Simulation summary

- Ti6CO2 [#58]: r2SCAN absorption cross section per particle volume (C_abs/V) for a small sphere immersed in water, 400 to 700 nm 14 μm²/μm³, absorption cross section per particle volume (C_abs/V) for a small sphere immersed in water, 700 to 1350 nm 5.4 μm²/μm³
- BaSrPd2As4 [Amm2]: r2SCAN L* 74, colour parameter a* 4, CIELAB b* 16, C* 16
- SrVMoO6 [P1]: r2SCAN+U and HSE06 (remark: signs depend on the cell's orientation) piezoelectric charge coefficient d31 1.5 pC/N, piezoelectric charge coefficient d32 -0.3 pC/N, piezoelectric charge coefficient d33 -0.9 pC/N, piezoelectric charge coefficient d34 0.2 pC/N, piezoelectric charge coefficient d35 0.5 pC/N, piezoelectric charge coefficient d36 -0.4 pC/N
- Sr6PtAg5 [#65]: r2SCAN average volume per atom 28.5 Å^3/atom
- Pr2TiO5 [#62]: r2SCAN Pr RMS displacement per axis at 298 K 0.068 Å, Ti RMS displacement per axis at 298 K 0.067 Å, O RMS displacement per axis at 298 K 0.084 Å
- Bi4S4I3Cl [#8]: PET-OMat-S+D3(BJ) (machine-learned potential) bulk modulus B 22 GPa
- In2SnO5 [Cmcm]: r2SCAN In RMS displacement per axis at 0 K 0.033 Å, Sn RMS displacement per axis at 0 K 0.030 Å, O RMS displacement per axis at 0 K 0.058 Å
- Al2Se3 [#9], missing Al atom, Wyckoff position 4a (0, 0.08, 0): r2SCAN+rVV10 with HSE06 band edges (remark: further charges may be stable) emission linewidth at 300 K for hole capture by the -2 charge state 0.51 eV
- R-3m Ti8C5(0001) on P63mc AlN(0001)B, fit 3: r2SCAN+rVV10 (remark: this method failed a lab check: work of separation) interface separation energy 6.48 J m⁻²
- C4HF3N2O [P21/c]: r2SCAN+rVV10 electron density-of-states effective mass 11 m_0, effective density of states for electrons at T = 300 K 9e+20 cm⁻³, energy difference between the first and second conduction bands 0.00 eV, effective hole mass 17 m_0, density of states effective mass of holes 14 m_0, valence band effective density of states Nv at 300 K 1.4e+21 cm⁻³
- sodalite-type Mg4P6N12S, hole-type charge carriers: r2SCAN with spin–orbit coupling (remark: The holes are so heavy that they may hop rather than move in bands, which the calculation assumes) maximum power factor divided by relaxation time at 300 K 21 ×10¹⁰ W/(m K² s), maximum power factor divided by relaxation time at 600 K 24 ×10¹⁰ W/(m K² s), maximum power factor divided by relaxation time at 900 K 25 ×10¹⁰ W/(m K² s)
- SrCaSi [#62]: r2SCAN average on-site harmonic force constant for strontium 51 N/m, average on-site harmonic force constant for calcium 71 N/m, average on-site harmonic force constant for silicon 68 N/m
- Fr2NaTlF6 [Fm-3m]: r2SCAN closest Tl–F contact distance 2.19 Å, closest Na–F contact distance 2.36 Å, closest Fr–F contact distance 3.22 Å
- Cs4Ag2SbP [#38]: r2SCAN+rVV10 electron effective mass along c 0.39 m_0, effective mass of electrons along the crystallographic a axis 0.40 m_0, electron effective mass me* along the b direction 0.56 m_0
- MnTe2 [#64], -0.8% (001) biaxial strain: PBEsol+DMFT max. long-lived d moment (PM state) 2.998 Bohr magnetons, largest instantaneous d-shell magnetic moment 3.252 Bohr magnetons
- KTlSiF6 [#149]: r2SCAN electron density-of-states effective mass 0.87 m_0, effective density of states for electrons at T = 300 K 2e+19 cm⁻³, energy difference between the first and second conduction bands 1.31 eV, effective hole mass 1.9 m_0, density of states effective mass of holes 1.9 m_0, valence band effective density of states Nv at 300 K 6.7e+19 cm⁻³
- Ti2Ni3Al [P4/mmm], on the lattice of Ti2Ru3Al: PBEsol softest optical mode frequency at q = 0 (negative if unstable) 49.55 1/cm
- LaNi3PtB [#191]: r2SCAN position of the reflectivity dip 700 nm, reflectivity at the dip wavelength 53 %
- Sr7GeN6 [#60], Ge interstitial, μi fixed by the host's decomposition phases: r2SCAN with HSE06 band edges defect formation energy ΔHD,q (q = +1, EF = EV) 1.76 eV, defect formation energy ΔHD,q (q = -1, EF = EV) 5.21 eV, defect formation energy ΔHD,q (q = -2, EF = EV) 7.29 eV
- CsLiTcBr6 [#149]: r2SCAN+rVV10 average volume per atom 35.2 Å^3/atom
- Fe2Pt [Fd-3m]: r2SCAN magnetization M 2.00 μB per atom
- BiP3O9 [#14], temperature: 300 K: r2SCAN κL 1.5 W/m-K, isotope-pure lattice thermal conductivity (LTC) 1.5 W/m-K, lattice thermal conductivity at a grain size of 100 nm 1.2 W/m-K, lattice thermal diffusivity (D_lat) 0.74 mm²/s, volumetric heat capacity at constant volume 2.01 MJ/(m³ K)
- Y4Cu3Bi8 [#115]: r2SCAN+rVV10 unscreened Drude plasma energy 4.52 eV, smallest eigenvalue of the unscreened plasma frequency tensor 1.85 eV, energy of the lowest plasmon mode 14.24 eV, solar absorptivity of the opaque material 41 %, luminous transmittance T_lum for a 10 nm thin film 24 %, energy width ΔE of the hyperbolic window 0.00 eV
- orthorhombic OsB2 [#59], at 6 GPa: HSE06 average volume per atom 8.9 Å^3/atom; vs experiment: OsB2 (Pmmn) at ambient pressure: volume = 9.14 Å³/atom (diffraction)
- Ni6InAl [#123]: r2SCAN unscreened Drude plasma energy 4.28 eV, smallest eigenvalue of the unscreened plasma frequency tensor 4.13 eV, −ε1/ε2 at 633 nm 0.53, solar absorptivity of the opaque material 34 %, luminous transmittance T_lum for a 10 nm thin film 23 %, mean interband ε″ (800–2500 nm) 51
- WNb3SSe7 [#156]: r2SCAN+D3(BJ) average volume per atom 21.5 Å^3/atom
- YPSe [P21/m]: r2SCAN modulus of rigidity 52.9 GPa, Young's modulus (Y) 130 GPa, Poisson's coefficient ν 0.23, density ρ 5.16 g/cm³, bulk modulus 80.3 GPa, universal elastic anisotropy index 0.43
- CH4LiO3P [P21/c], holes: r2SCAN with spin–orbit coupling (remark: The holes are so heavy that they may hop rather than move in bands, which the calculation assumes) Seebeck coefficient α for a doping density of 1e+18/cm³ at 900 K 815 μV/K, Seebeck coefficient α for a doping density of 1e+19/cm³ at 900 K 616 μV/K, Seebeck coefficient α for a doping density of 1e+20/cm³ at 900 K 418 μV/K, Seebeck coefficient α for a doping density of 1e+21/cm³ at 900 K 219 μV/K
- La2Cu3AuAs4 [P-4m2]: r2SCAN optical dielectric constant (real part, 633 nm) 5.1, dielectric loss factor ε″ at 633 nm wavelength 24
- V6Ga2H [I4/mmm]: r2SCAN density ρ 6.78 g/cm³, formation energy ΔEcp relative to the most competing phases 22 meV per atom, crystal binding energy relative to isolated atoms 4.27 eV/atom, electronic density of states at the Fermi level N(EF) 0.57 per eV per atom
- Sc5Cu3 [#123]: r2SCAN E_f -0.17 eV/atom
- RbHg2ScTe4 [I222], +0.75% shear strain between [010] and [100]: HSE06 electron band mass 0.52 m_0